Calculated properties

[HSE06] ordered Ga0.25Al0.75N [P-43m, No. 215]: calculated band gap = 4.6 eV; vs experiment: Ga0.25Al0.75N (alloy, wurtzite, P63mc): band gap = 5.25 eV (film, 300 K, deep-UV photoluminescence)
[r2SCAN] Ca6N3ICl2 [P-3m1, No. 164]: mean electron effective mass = 0.63 m_e